DFT results

r2SCAN+rVV10 gives tetragonal Co1 Cr1 Mo1 O6 (P42nm, No. 102) a ρ_calc of 5.72 g/cm³, an energy above the lowest-energy combination of other phases of 26 meV/atom and an E_coh of 5.52 eV atom⁻¹. r2SCAN, without spin-orbit coupling, averaged at 300 K predicts that monoclinic La2 O6 Sn1 Zn1 (P21/c, No. 14) has a direction-averaged hole mass of 1.40 mₑ. GGA-PBEsol predicts that A15 Nb3Sb (-3.6% uniaxial strain along [001], other dimensions held) has a ρ(300 K) of 52 μΩ cm. In the lab, unstrained Nb3Sb (Pm-3n) shows a resistivity of 70 μΩ cm (single crystal, 295 K, spot-welded leads). PET-OMAD-S (machine-learned potential) gives tetragonal Al3 As2 N1 (I-4m2, No. 119) a Hill shear modulus of 46.42 GPa, a Young's modulus (Voigt–Reuss–Hill average) of 119.1 GPa, a c11 of 168.9 GPa, a c12 of 49.18 GPa, a c13 of 71.78 GPa and a c33 of 108.8 GPa.